Calculated properties

[r2SCAN+rVV10] As2BaCa (P-62m): calculated lowest direct bandgap = 0.57 eV
[DFT-HSE06] BCCa3Cl2N (Pnma): calculated lowest direct bandgap = 3.08 eV, calculated Eg^SOC = 3.08 eV
[DFT-HSE06] Cs3O6Se2Tl (P-3m1): calculated lowest direct bandgap = 4.02 eV, calculated Eg^SOC = 3.57 eV, calculated min. direct gap (incl. SOC) = 3.57 eV
[DFT-HSE06] CrGa2La3O9 (P-3m1): calculated lowest direct bandgap = 3.92 eV
[DFT-HSE06] BaO7Te3 (P2_1/c): calculated lowest direct bandgap = 4.56 eV, ρ = 5.63 g/cm³, energy relative to competing phases = 2 meV atom⁻¹
[DFT-HSE06] Br8Mg3Tl2 (C2/m): calculated lowest direct bandgap = 4.64 eV, calculated Eg^SOC = 4.24 eV, calculated min. direct gap (incl. SOC) = 4.24 eV
[DFT-HSE06] ClHZn (P2_1/c): calculated lowest direct bandgap = 5.23 eV, calculated Eg^SOC = 5.13 eV
[DFT-HSE06] BiI6Sb (C2): calculated lowest direct bandgap = 2.62 eV, calculated Eg^SOC = 1.79 eV, calculated min. direct gap (incl. SOC) = 1.79 eV
[DFT-HSE06] anti-K2NiF4-type Ca4OSb2: calculated lowest direct bandgap = 1.84 eV, calculated Eg^SOC = 1.34 eV, calculated min. direct gap (incl. SOC) = 1.65 eV
[DFT-HSE06] NO2F (P21/c): calculated lowest direct bandgap = 6.47 eV, calculated Eg^SOC = 6.47 eV
[DFT-HSE06] La2O7Th2 (R-3m): calculated lowest direct bandgap = 5.67 eV, calculated Eg^SOC = 5.54 eV
[r2SCAN+rVV10] FeRbS2 (Immm): calculated lowest direct bandgap = 1.46 eV
[r2SCAN+U] BaO6PuRh (P-31c): calculated lowest direct bandgap = 0.90 eV, calculated Eg^SOC = 0.66 eV
[evGW0] ClMoNa3O4 (P4/nmm), on the r2SCAN structure: calculated lowest direct bandgap = 8.06 eV
[DFT-HSE06] Cl2EuF (C2/c): calculated lowest direct bandgap = 1.96 eV
[DFT-HSE06] rock-salt RbI (Fm-3m): calculated lowest direct bandgap = 4.93 eV, calculated Eg^SOC = 4.59 eV, calculated min. direct gap (incl. SOC) = 4.59 eV; vs experimental value: band gap = 6.1 eV (rocksalt), band gap = 6.1 eV (rocksalt)
[DFT-HSE06] NaSr3RhO6 (R-3c): calculated lowest direct bandgap = 1.26 eV
[DFT-HSE06] Fr2KCuF6 (Fm-3m): calculated lowest direct bandgap = 4.26 eV, calculated Eg^SOC = 4.23 eV
[r2SCAN+rVV10] Ga2PdSe4 (C2/m): calculated lowest direct bandgap = 1.91 eV
[DFT-HSE06] CsSr4(BO3)3 (Ama2): calculated lowest direct bandgap = 6.34 eV, calculated Eg^SOC = 6.34 eV
[r2SCAN+rVV10] BiF7Ru (Pnnm): calculated lowest direct bandgap = 1.00 eV